{"formula": "Pt₂CuZn", "sg": "I4/mmm", "xc": "r2SCAN", "DOS at the Fermi level (SOC included) [per eV per atom]": 0.35, "cohesive energy per atom with spin-orbit coupling (SOC) [eV per atom]": 4.31}
{"formula": "La2BiRhO6", "sg": "P21/c", "xc": "r²SCAN shifted to the HSE06 gap", "calculated optical absorption onset relative to E_g [eV]": 0.15, "photon energy hν at the 10 per micron onset of direct absorption [eV]": 2.96, "optical absorption coefficient for vertical transitions at a wavelength of 589 nm [per μm]": 0.00, "theoretical maximum power conversion efficiency of a 0.5 μm thick solar cell from direct absorption [%]": 7.2}
{"formula": "MgV₃O₆", "sg": "P1", "xc": "r²SCAN+U+rVV10", "theoretical density [g/cc]": 4.22, "decomposition energy (negative if stable) [meV per atom]": 83}
{"formula": "Ga₂RuO₆", "sg": "Pna2₁", "xc": "r2SCAN", "magnetic moment per atom [μB/atom]": 0.00}
{"formula": "Cs₂Cr₂O₇", "sg": "P1̄", "xc": "r2SCAN", "heat of formation [eV per atom]": -2.04, "experiment": "Cs2Cr2O7 (phase not stated): formation enthalpy = -499.24 kcal/mol (298 K)"}
{"formula": "Ga₂SnBi", "sg": "P2₁/m", "xc": "r²SCAN+rVV10", "Bader partial charge averaged over Ga sites [e]": -0.01, "Bader partial charge averaged over Sn sites [e]": 0.06, "Bader partial charge averaged over Bi sites [e]": -0.03}
{"formula": "Ti₂W₃", "sg": "R3̄m", "xc": "PBEsol+DMFT", "maximum long-time d-shell magnetic moment in the paramagnetic phase [μB]": 0.183, "largest equal-time local magnetic moment of any d shell [μB]": 1.611, "quasiparticle mass enhancement": 1.115}
{"formula": "zinc telluride (ZnTe)", "xc": "r2SCAN", "slope of E_g(T) at T = 300 K [meV/K]": -0.46, "zero-point renormalization of the band gap [meV]": -57, "band-gap renormalisation ΔE_g at T = 300 K [meV]": -162, "band gap shift ΔE_g at 300 K relative to 0 K [meV]": -105, "directionally averaged high-frequency permittivity": 7.80, "experiment": "electronic permittivity = 7.28 (300 K)"}
{"formula": "B20 nickel monosilicide", "xc": "revTPSS", "atomic volume [Å³ per atom]": 11.1, "experiment": "NiSi (Pnma): volume = 12.10 Å³/atom (diffraction)"}
{"formula": "TiMo₂Si", "sg": "P4₂/mmc", "case": "(1 1 1) facet", "xc": "r2SCAN", "surface energy per unit area [J/m2]": 2.72}
{"formula": "CaHfAs₂", "sg": "R3̄m", "case": "(101̄4) facet", "xc": "the study of adsorption in HSE06+D4 (starting from r²SCAN's structures)", "H adsorption energy (HSE06+D4) [eV]": 0.58, "S adsorption energy (HSE06+D4) [eV]": -0.63, "hydrogen adsorption energy minus sulfur adsorption energy using HSE06 with the D4 dispersion correction [eV]": 1.20}
{"formula": "ZrSe₅", "sg": "Cmcm", "xc": "r²SCAN+D3(BJ)-ATM", "calculated band gap [eV]": 0.00}
{"formula": "HgGa₂Si₆Se₂", "sg": "P3̄m1", "xc": "TASK", "calculated band gap [eV]": 1.39}
{"formula": "Ba₂Pt₄InBi₃", "sg": "P4̄m2", "xc": "r²SCAN+rVV10", "electronic density of states at the Fermi level N(E_F) [per eV per atom]": 0.57}
{"formula": "Np(PO₄)F", "sg": "P2₁/c", "xc": "r2SCAN", "ΔE to next VB (same spin) [eV]": 0.00}
{"formula": "Zr₅Si₂As₂", "sg": "Cmce", "xc": "r2SCAN", "Drude plasma frequency [eV]": 2.09, "RMS Fermi velocity [×10⁵ m/s]": 3.26, "ρλ [×10⁻¹⁶ Ω m²]": 38.9, "lowest plasma frequency ω_p [eV]": 1.71, "maximum plasma frequency [eV]": 2.37, "ρ × λ (best axis) [×10⁻¹⁶ Ω m²]": 32.0}
{"formula": "HgAtF", "sg": "P1̄", "xc": "r²SCAN+rVV10", "heat of formation [eV per atom]": -0.91}
{"formula": "CmMnSbO", "sg": "P4/nmm", "xc": "r2SCAN", "atomic volume [Å³ per atom]": 20.3}
{"formula": "C₁₄H₁₈Ag₂I₄N₂", "sg": "P1̄", "xc": "r²SCAN+rVV10", "44 component of the elastic stiffness tensor in Voigt notation [GPa]": 7.6, "55 component of the elastic stiffness tensor in Voigt notation [GPa]": 2.9, "66 component of the elastic stiffness tensor in Voigt notation [GPa]": 4.0, "14 component of the elastic stiffness tensor in Voigt notation [GPa]": 0.9, "15 component of the elastic stiffness tensor in Voigt notation [GPa]": 0.5, "16 component of the elastic stiffness tensor in Voigt notation [GPa]": -0.5}
{"formula": "ScAuSi", "sg": "P6̄2m", "xc": "r2SCAN", "opaque-surface solar absorptance α_sol [%]": 49, "visible light transmittance of a 10 nm film [%]": 23, "spectral width of the indefinite-permittivity range [eV]": 0.00, "interband ε_2 averaged over 800–2500 nm": 27}
{"formula": "indium(III) telluride (In₂Te₃)", "sg": "Imm2", "case": "at 300 kelvin", "xc": "r²SCAN+rVV10", "median phonon group velocity (heat-carrying modes, κ_max direction) [km s⁻¹]": 1.1, "median lifetime of heat-carrying phonons along the direction of highest thermal conductivity [ps]": 13}
{"formula": "YAsSe", "sg": "Pnma", "case": "holes", "xc": "r²SCAN + SOC", "remark": "The undoped crystal's own electrons and holes change the coefficient by 10 μV/K or more up to 10¹⁹ per cm³ at 300 K, up to 10²⁰ at 600 K and up to 10²⁰ at 900 K, and the second set's often at heavier doping and lower temperature too. Those values, of which some even have their sign reversed, hang on the gap, and on giving electrons and holes the same relaxation time. r2SCAN usually makes a gap too narrow", "(S²σ/τ)_max at T = 300 K subject to abs(S) ≥ 100 μV/K [×10¹⁰ W/(m K² s)]": 7.9, "(S²σ/τ)_max at T = 600 K subject to abs(S) ≥ 100 μV/K [×10¹⁰ W/(m K² s)]": 20}
{"formula": "zinc-blende magnesium selenide", "sg": "F4̄3m", "case": "Cr_Mg center, 12.5% Cr-doped", "xc": "LDA", "total magnetic moment per cell [μB]": 4, "maximum local spin moment [μB]": 3.247}
{"formula": "Ag2In2TeS3", "sg": "C2", "xc": "r²SCAN and r²SCAN+rVV10", "remark": "signs depend on the cell's orientation", "Pockels coefficient r22 [pm/V]": -1.32, "Pockels coefficient r61 [pm/V]": 0.49}